Y3CuSiS7 (P63), holes
functional: r2SCAN+SOC
highest power factor normalised by the relaxation time at 300 K: 6.2 ×10¹⁰ W/(m K² s)
highest power factor normalised by the relaxation time at 600 K: 8.7 ×10¹⁰ W/(m K² s)
highest power factor normalised by the relaxation time at 900 K: 9.4 ×10¹⁰ W/(m K² s)

BaCuSi (C2/m)
functional: r2SCAN
volume per atom: 25.9 Å³/atom

Pb(OH)I (Pnma)
functional: r2SCAN
root mean square displacement (RMSD) of H along the crystallographic a axis at 298 K: 0.220 Å
b-axis RMS displacement of H at 298 K: 0.237 Å
rms displacement of H along c at 298 K: 0.198 Å
root mean square displacement (RMSD) of I along the crystallographic a axis at 298 K: 0.149 Å
b-axis RMS displacement of I at 298 K: 0.141 Å
rms displacement of I along c at 298 K: 0.148 Å

non-crystalline InGaZnO$_4$, Sn replacing In
functional: HSE06
remark: this method failed its lab check; a learned potential made the glass; often metastable
standard deviation over sites of the +1/-1 transition level above the valence band edge: 0.20 eV

NbW3 (P42/mmc)
functional: HSEsol+SOC
calculated bandgap energy: 0.00 eV

MgSnF$_6$ (R-3)
functional: r2SCAN shifted to the HSE06 gap
refractive index in the long-wavelength limit: 1.41
electronic dielectric constant: 1.98
refractive index at 589 nm: 1.42
long-wavelength birefringence: 0.001
Δn at 589 nm: 0.001
ν$_d$: 95

BaIrF$_6$ (R-3)
functional: r2SCAN
mean Ba on-site force constant: 78 N/m
mean Ir on-site force constant: 813 N/m
mean F on-site force constant: 142 N/m

ZrFeNiAl (F-43m)
functional: r2SCAN
ε′(633 nm): 3.2
imaginary part of the relative permittivity at 633 nm: 18

Y2Pd4AlGa3 (Amm2)
functional: r2SCAN+rVV10
DOS near E$_F$ (about ±0.2 eV): 0.624 states/eV per atom

Ni$_2$ZrIn (Pmma)
functional: r2SCAN
V$_{zz}$(Zr): 4.09 ×10²¹ V/m²
η$_Q$(Zr): 0.30
Zr quadrupolar coupling constant C$_Q$ (absolute value): 17.4 MHz
highest nuclear quadrupole resonance frequency of zirconium: 5.13 MHz
V$_{zz}$(In): 6.25 ×10²¹ V/m²
η$_Q$(In): 0.22

GaAs, Br replacing As
functional: r2SCAN with HSE06 band edges
remark: further charges may be stable
(2+/1+) CTL above the VBM: 1.23 eV
(2+/1+) CTL below the CBM: 0.12 eV

PuOBr (P4/nmm)
functional: r2SCAN
net magnetization: 0.00 μB/atom

C$_{16}$H$_{14}$CdN$_6$S$_4$ (P-1)
functional: r2SCAN+rVV10
enthalpy of formation: -0.01 eV atom⁻¹

Ta$_2$W$_5$Mo$_5$ (C2/m)
functional: r2SCAN
absorption cross section per particle volume (C$_{abs}$/V) for a small sphere immersed in water, 400 to 700 nm: 10 μm²/μm³
absorption cross section per particle volume (C$_{abs}$/V) for a small sphere immersed in water, 700 to 1350 nm: 4.3 μm²/μm³

RbNaNpF$_6$ (P-31c)
functional: r2SCAN
magnitude of the Np spin magnetic moment with spin-orbit coupling: 2.45 μ_B

BaLaCu$_4$ (P6/mmm)
functional: AM05
remark: without LO-TO splitting
highest phonon wavenumber at q = 0 (without LO–TO splitting): 173 1/cm

ScGa3 on AlN(0001)
functional: r2SCAN
specific interface energy γ$_i$: 1.41 J/m^2

Pd$_7$SnP$_2$Te$_2$ (I4/mmm)
functional: PET-OMat-S (machine-learned potential)
bulk elastic modulus: 109 GPa

InNb$_2$F$_{11}$ (Ibam)
functional: r2SCAN
number of 5s electrons per indium atom in filled states: 1.9
centroid of the occupied In 5s PDOS (E$_{VBM}$ = 0): -0.39 eV
number of 5p electrons per indium atom in filled states: 0.3
centroid of the occupied In 5p PDOS (E$_{VBM}$ = 0): -5.23 eV
number of 4d electrons per niobium atom in filled states: 2.2
centroid of the occupied Nb 4d PDOS (E$_{VBM}$ = 0): -6.25 eV

La$_3$Ag (R-3c)
functional: r2SCAN+rVV10
net magnetization: 0.00 μB/atom

MnGaSi (Pnma)
functional: r2SCAN
remark: doubtful
electron band mass: 0.93 m_0

alpha-Gd
functional: PBE+D3
modulus of elasticity in shear (isotropic): 24.3 GPa
Young's modulus of a randomly oriented polycrystal: 59.8 GPa
Poisson's ratio of a randomly oriented polycrystal: 0.232
stiffness matrix element C11: 74.3 GPa
stiffness matrix element C12: 24.8 GPa
stiffness matrix element C13: 15.3 GPa
expt.: shear modulus = 22.3 GPa (hcp, 293 K), Young's modulus = 56.2 GPa (low reliability), Poisson's ratio = 0.259 (hcp, 300 K), C11 = 67.25 GPa (295 K, measured values compiled by Hearmon), C12 = 25 GPa (hcp, single crystal, 298 K), C13 = 20.7 GPa (single crystal)

IrCuZnGa(100) (I-4m2), slab thickness = 7.6 Å
functional: HSE06
remark: doubtful: it includes the strain energy of another functional's geometry
γ$_{surf}$: 1.50 J/m^2

FeB4O7 (P21/m), neutral O vacancy, site 4f at 0.19 0.52 0.45, O-rich
functional: r2SCAN+U
change in total magnetic moment: 0.0 μ_B

MgSnSi$_2$O$_6$ (R3), two-dimensional (2D) nanosheet, 3-layer
functional: LDA
remark: doubtful
harmonic mean of the directional hole effective masses: 9.335 m_0

ZnMnGe$_2$O$_6$ (C2/c)
functional: r2SCAN+U
electron band mass: 0.35 m_0

Bi$_2$S$_2$BrCl (Pmm2)
functional: r2SCAN+SOC
valence-band spin splitting: 42 meV
spin splitting of the conduction band: 110 meV

HfZrBiP (P6$_3$mc)
functional: r2SCAN
volume per atom: 21.6 Å³/atom

Ca2PdPt3Si4 (P-4m2)
functional: r2SCAN
plasma energy ħω_p: 4.72 eV
rms band velocity at the Fermi level: 6.01 ×10⁵ m/s
ρλ: 13.8 ×10⁻¹⁶ Ω m²
smallest principal plasma frequency: 2.33 eV
ħω_p (max): 5.54 eV
best-axis ρλ: 10.0 ×10⁻¹⁶ Ω m²

LaCu2F6 (C2/m)
functional: r2SCAN
calculated bandgap energy: 0.00 eV

AgZn$_2$InTe$_4$ (I-42m)
functional: r2SCAN+rVV10
effective hole mass parallel to the ab plane: 0.46 m_0
hole effective mass along the c axis: 0.54 m_0

Ga$_5$Al$_3$P$_5$As$_3$ (P3m1)
functional: HSE06
calculated bandgap energy: 1.92 eV